crystal & space group & case & functional & average volume per atom [Å³/atom] & experimental value \\
\hline
monoclinic LiBeN & P2$_1$/c, no. 14 & - & r2SCAN & 8.4 & volume 8.58 Å³/atom (diffraction) \\
monoclinic LuAlTa$_2$O$_8$ & P2, no. 3 & - & r2SCAN & 11.3 & - \\
tetragonal Ga$_2$GeS & I$\bar{4}$2d, no. 122 & - & PBEsol & 21.9 & - \\
TaVIr2O8 & Immm & +1% biaxial strain in the (001) plane & HSE06 & 10.9 & - \\
tetragonal AgSc$_2$AsSe$_2$ & I$\bar{4}$m2, no. 119 & +3% uniaxial strain parallel to [100] & optB86b-vdW & 27.5 & - \\
hexagonal Ru$_5$Ni & P$\bar{6}$m2, no. 187 & +3.6% uniaxial strain parallel to [1$\bar{1}$00] & AM05 & 13.0 & - \\
ScCo4Al8 & I4/mmm & - & r2SCAN & 13.7 & - \\
rhombohedral HgAl$_4$As$_4$Se & R3m, no. 160 & - & r2SCAN & 23.9 & - \\
rhombohedral CsClF$_6$ & R$\bar{3}$, no. 148 & ε$_{biax}$ = -1.6% in the (0001) plane & PBEsol & 17.2 & - \\
rhombohedral K$_2$CuU$_3$S$_8$ & R3m, no. 160 & - & r2SCAN+rVV10 & 29.8 & - \\
Li3Ga3As4O12 & I-43d & - & r2SCAN & 15.3 & - \\
monoclinic In$_2$GaF$_6$ & C2/m, no. 12 & - & PET-MAD-S 1.6 (machine-learned potential) & 14.4 & - \\
monoclinic GaZrBr$_7$ & Pc, no. 7 & - & r2SCAN+rVV10 & 35.7 & - \\
orthorhombic TlTaS$_3$ & Pnma, no. 62 & - & r2SCAN & 23.7 & volume 22.97 Å³/atom (diffraction) \\
TiHf2VO8 & C222 & - & CHGNet 0.3.0 (machine-learned potential) & 12.9 & - \\
C8H7F3O6PbS & P-1 & - & r2SCAN+rVV10 & 11.0 & - \\
rhombohedral Tl$_2$Mg$_2$S$_3$ & R$\bar{3}$m, no. 166 & - & PBEsol & 22.6 & - \\
monoclinic OsC$_2$O$_2$I$_2$ & P2$_1$/c, no. 14 & - & r2SCAN+rVV10 & 24.0 & - \\
trigonal TaWMo$_2$C$_4$ & P3m1, no. 156 & ε$_{biax}$ = -1% in the (0001) plane & MACE-MPA-0 (machine-learned potential) & 10.5 & - \\
monoclinic Li$_2$MgI$_4$ & C2/m, no. 12 & - & PBEsol & 32.0 & - \\
trigonal LiMgAlF$_6$ & P321, no. 150 & - & r2SCAN+rVV10 & 9.8 & - \\
SnCSi & Imm2 & +2.4% biaxial strain in the (001) plane & HSE06 & 17.4 & - \\
hexagonal magnesium boronitride & P6$_3$/mmc, no. 194 & ε$_{biax}$ = +0.75% in the (0001) plane & PET-MAD-S 1.6 (machine-learned potential) & 12.5 & unstrained Mg3BN3 (P63/mmc): volume 12.46 Å³/atom (diffraction) \\
triclinic C$_{16}$H$_{10}$AgF$_6$N$_4$O$_2$Sb & P$\bar{1}$, no. 2 & - & r2SCAN+rVV10 & 11.7 & - \\